Within DFT (r2SCAN), Al$_9$Ag$_2$Sr$_3$ (space group #71) is found to have a volume-specific absorption cross-section σ$_{abs}$/V of a small sphere in H₂O (400–700 nm) of 12 μm²/μm³ and a volume-specific absorption cross-section σ$_{abs}$/V of a small sphere in H₂O (700–1350 nm) of 3.8 μm²/μm³. Within hybrid DFT (HSE06), body-centered cubic gold is found to have a theoretical VBM–CBM gap of 0.0 eV. In the lab, Au (Fm-3m) shows a band gap of 0 eV (a metal, no gap). Within SevenNet-0 (machine-learned potential), Co$_6$VTa (space group #65) is found to have a G$_H$ of 61.50 GPa, a VRH Young's modulus of 168.8 GPa, a Voigt-Reuss-Hill Poisson ratio ν$_{VRH}$ of 0.372, a polycrystalline longitudinal sound velocity of 5.355 km/s, an isotropic aggregate V$_S$ of 2.414 km/s and a Debye temperature Θ$_D$ from the average sound velocity of 358.9 K. Within DFT (r2SCAN), BaNpF6 (space group Fm-3m) is found to have a formation energy per atom of -4.0 eV/atom. Ni (110) with a BaZrO$_3$ (110) overlayer was studied in r²SCAN+rVV10 (remark: this method missed its lab check), where its film electronic permittivity (out-of-plane) equals 4.51. Within r²SCAN+rVV10 with HSE06 band edges, monolayer MoTe2 on Ti2CCl2 (remark: this method failed a lab check: a barrier's change between two contacts, against spectra) is found to have an n-type SBH of 0.845 eV and a p-type SBH of 0.531 eV. Within revTPSS, NiRbO$_6$I (space group #149) (at 3 GPa) (remark: doubtful) is found to have a hole effective mass (harmonic mean over directions) of 3.886 m_0. Within DFT (r2SCAN), BaGa(PO4)2 (space group C2/m) (remark: has imaginary modes; without LO-TO splitting) is found to have a highest optical phonon frequency at Γ of 1042 cm-1.